DFT results

Within r2SCAN+U+rVV10, triclinic Co₅NiO₁₂ in P-1 is found to have a mean electron effective mass of 4.30 m_e.

Tb on Mg's site in MgSO4 in Pnma was studied in r2SCAN with HSE06 band edges (remark: 4f levels left out), where its transition level above valence band (+1/-1) equals 5.08 eV and its transition level below conduction band (+1/-1) equals 2.76 eV.

Within DFT-r2SCAN, orthorhombic Ga₂PdLaSi in Imm2 is found to have a shear modulus of 47.3 GPa, a Young's modulus of 123 GPa, a Poisson ratio of 0.30, a density of 7.22 g/cm³ and a hydrostatic bulk modulus of 102 GPa.

Pd2Cd3 in P-3m1 was studied in MACE-MPA-0 (machine-learned potential), where its lowest optical phonon at the zone centre (negative if imaginary) equals 73.55 cm⁻¹.

Within DFT-r2SCAN, tetragonal Ga₁₂NiNd₂ in P4/nbm is found to have a formation energy of -0.45 eV/atom.

Within DFT-r2SCAN, Cs3Tl(SeO4)2 in P-3m1 is found to have an energy above hull of 10 meV/atom, a cohesive energy of 3.67 eV/atom, a density of 4.94 g/cm³ and a formation energy with spin-orbit coupling of -1.373 eV/atom.

Within r2SCAN with HSE06 band edges, a S_F center in tetragonal Bi₄KF₁₃ in I-4 (Wyckoff site 8g, x = 0.12, y = 0.77, z = 0.28) (remark: further charges may be stable) is found to have a transition level above valence band (+3/-1) of 2.72 eV and a transition level below conduction band (+3/-1) of 3.88 eV.

VRh2Cu in Ama2 was studied in r2SCAN+D3(BJ)-ATM+SOC, where its volume equals 12.9 Å³/atom.

tetragonal UPS in P4/nmm was studied in HSE12s, where its calculated band gap equals 0.00 eV. In the lab, it shows a band gap of 0 eV (metallic, no gap).

Within DFT-PBEsol, trigonal Mn₂HfCa₃O₉ in P-3m1 (lattice fixed to that of Sr₃HfMn₂O₉) is found to have a largest spin moment on one atom of 2.574 μB.

tetragonal AuPtCa₄ in P4/mmm was studied in DFT-r2SCAN, where its states at the Fermi level per eV per atom of its element (Ca 3d) equals 0.27, its states at the Fermi level per eV per atom of its element (Pt 5d) equals 0.056 and its states at the Fermi level per eV per atom of its element (Au 5d) equals 0.021.

Electrons in MoO3 in Pna21 was studied in r2SCAN + SOC, where its highest power factor over relaxation time (300 K) equals 20 ×10¹⁰ W/(m K² s), its highest power factor over relaxation time (600 K) equals 47 ×10¹⁰ W/(m K² s) and its highest power factor over relaxation time (900 K) equals 69 ×10¹⁰ W/(m K² s).

Within DFT-r2SCAN, an IrSi contact on Si(110), with segregated Se is found to have an interface energy of 0.95 J/m².

The (010) face of orthorhombic Au₂BaGeTe₄ in I222 (15.9 Å thin film) was studied in DFT-PBEsol, where its work function equals 4.70 eV.

Within r2SCAN with HSE06 band edges, a Nb_Ga center in rhombohedral ZnInGaO₄ (IGZO) in R3m (remark: further charges may be stable) is found to have a transition level above valence band (+2/+1) of 2.62 eV and a transition level below conduction band (+2/+1) of 0.39 eV.

triclinic MoYON₂ in P1 was studied in DFT-r2SCAN, where its electrons per atom (filled shells, N 2p) equals 4.0 and its band centre from the Fermi level (filled shells, N 2p) equals -4.44 eV.

monoclinic TaLaSr₂O₆ in P2₁ was studied in SCAN, where its volume equals 14.8 Å³/atom.

4H-lead diiodide was studied in r2SCAN+rVV10 and r2SCAN, where its largest longitudinal e equals 0.06 C/m², its largest longitudinal d equals 4.3 pC/N, its largest shear d equals 11.1 pC/N, its size of hydrostatic d equals 0.3 pC/N, its largest longitudinal g equals 32.5 mV m/N and its largest thickness coupling k2 equals 0.1 %.

orthorhombic Mg₆SrBa₅ in Immm was studied in DFT-r2SCAN, where its width of hyperbolic range equals 0.00 eV and its mean interband ε2 from 800 to 2500 nm equals 22.

Within optPBE-vdW, tetragonal Rh₂SrGe₂ in I4/mmm is found to have a calculated band gap of 0.00 eV.

Within HSE06 + SOC, GaAs0.5625Sb0.4375/In0.5625Al0.4375P on InP(001) is found to have an electron barrier from the first layer into the second of 0.264 eV, a hole barrier from the first layer into the second of 0.884 eV, a calculated first layer's gap of 0.690 eV and a calculated second layer's gap of 1.84 eV.

Within DFT-r2SCAN, orthorhombic Ga₃Ni₂La in Cmcm is found to have a reflectance (450 nm) of 48 %, a reflectance (550 nm) of 53 %, a reflectance (633 nm) of 53 % and a reflectance (650 nm) of 53 %.

triclinic Mg₂S₂O₇ in P-1 was studied in r2SCAN shifted to the HSE06 gap, where its onset of direct absorption at 1 per μm equals 6.77 eV, its calculated onset above band gap equals 0.16 eV, its onset of direct absorption at 10 per μm equals 6.94 eV, its direct absorption at 589 nm equals 0.00 per μm and its efficiency of an ideal solar cell 0.5 μm thick by direct absorption equals 0.0 %.

ScTa2C3 in Immm was studied in DFT-r2SCAN, where its mean interband ε2 from 800 to 2500 nm equals 13.